First-principles data

crystal, symmetry, system, functional, result, expt.
SrInAlF6, P312, -, r²SCAN, ΔE_f -3.44 eV atom⁻¹, -
Cu2HgSiSeS3, Cm, -, r²SCAN, ΔE_f -0.46 eV atom⁻¹, -
Sr2SnBiP, P21/m, electron carriers, HSE06+SOC, largest ratio of power factor to scattering time at 300 K with a thermopower of at least 100 μV/K in magnitude 2.7 ×10¹⁰ W/(m K² s); largest ratio of power factor to scattering time at 600 K with a thermopower of at least 100 μV/K in magnitude 7.5 ×10¹⁰ W/(m K² s), -
Mg3SeS2, Cc, -, Boltzmann equation in r²SCAN, highest-to-lowest directional ratio of lattice thermal conductivity κ_l at 300 K obtained by solving the BTE with r2SCAN force constants 1.22; smallest principal value of the lattice thermal conductivity tensor at 300 K from the Boltzmann transport equation with r²SCAN 12.11 W/(m·K); mean relative spectral width of the phonon modes at 300 K from Boltzmann transport theory at the r²SCAN level 0.68 %; directionally averaged lattice thermal conductivity κ_L at 300 K from the r2SCAN phonon BTE 13.43 W/(m·K), -
SbAs3Se6, P21/m, "Sb-site Te, growth conditions most conducive to defect formation", r²SCAN+rVV10 with HSE06 band edges, formation energy ΔE_f with the Fermi level at the center of the bandgap 0.27 eV, -
Sr3La2YTe6, C2/m, -, r²SCAN+rVV10, DOS at the Fermi level (SOC included) 0.45 per eV per atom, -
BaCuSnP, P4/nmm, -, r²SCAN+rVV10, volume 25.2 Å³/atom, -
Cd3In, Pm-3m, ε_biax = +2.4% in the (001) plane, HSE06, "near-Fermi-level density of states (DOS, window half-width ≈ 0.2 eV) 0.304 states/eV per atom; ⟨v_F⟩ 15.86 10⁵ m/s", -
LuVF6, C2/m, -, r²SCAN+U, spontaneous magnetization 0.18 T, -
Ba3Mg4La, P4/mmm, -, r²SCAN, "near-Fermi-level density of states (DOS, window half-width ≈ 0.4 eV) 0.937 states/eV per atom", -
C24H14F12N4O8Rh2, P-1, -, r²SCAN+rVV10, CBM effective mass 1.60 m_0, -
perovskite CaRhO3, Pnma, -, r²SCAN, incompressibility 185 GPa, -
Fr2AgF8, I4/mmm, -, r²SCAN, energy offset ΔE to the next same-spin valence band 0.99 eV, -
Nb3InBi5, P6/mmm, -, r²SCAN+rVV10, C_abs/V of a small sphere in water (400–700 nm) 12 μm²/μm³; C_abs/V of a small sphere in water (700–1350 nm) 5.0 μm²/μm³, -
BiAuOS, C2/m, -, HSE06+SOC, intrinsic conductivity per unit relaxation time (σ/τ) at T = 300 K 0.73 ×10¹⁸ per Ω m s; intrinsic conductivity per unit relaxation time (σ/τ) at T = 600 K 2.6 ×10¹⁸ per Ω m s; intrinsic conductivity per unit relaxation time (σ/τ) at T = 900 K 5.0 ×10¹⁸ per Ω m s, -
Y2O2(SO4), C2/c, absolute temperature 600 K, r²SCAN, lattice contribution to the thermal conductivity parallel to a 1.7 W/(m·K); b-axis lattice thermal conductivity 3.0 W/(m·K); lattice part of the thermal conductivity along c 2.7 W/(m·K), -
LiPrO2, P21/c, -, HLE17, net magnetization 0.50 Bohr magnetons per atom, -
Li2PbGeTeS2Se, Cm, -, optB88-vdW, volume 24.7 Å³/atom, -
Y3Si3O10F, P21/c, -, r²SCAN, volume 12.4 Å³/atom, volume 12.29 Å³/atom (diffraction)
NiP4O11, P21/c, "neutral Ni vacancy, nickel chemical potential at its upper limit", r²SCAN+U, change in total magnetization 0.0 μB, -
Ba2ScO4, I4/mmm, -, PBEsol, a-axis resistivity at 300 K 350 uOhm cm; electrical resistivity along the c axis at 300 K 240 uOhm cm, -
Ba2AuGaN, P21/m, -, r²SCAN+rVV10, interband contribution to ε_2 at 3 eV 7.2; interband contribution to ε_2 at 5 eV 5.0, -
Ba2SrPt9, R-3m, -, r²SCAN, shear modulus of elasticity 52.3 GPa; modulus of elasticity in tension 139 GPa; Poisson ratio 0.33; theoretical density 14.6 g/cc; modulus of hydrostatic compression 136 GPa; Ranganathan–Ostoja-Starzewski anisotropy index 0.16, -
YV2Co2, I4/mmm, -, r²SCAN, electric field gradient V_zz at Y 2.46 ×10²¹ V/m²; yttrium electric field gradient (EFG) asymmetry parameter 0.00; electric field gradient V_zz at V 3.42 ×10²¹ V/m²; vanadium electric field gradient (EFG) asymmetry parameter 0.00; magnitude of C_Q(V) 4.30 MHz; highest pure quadrupole resonance frequency of vanadium 0.921 MHz, -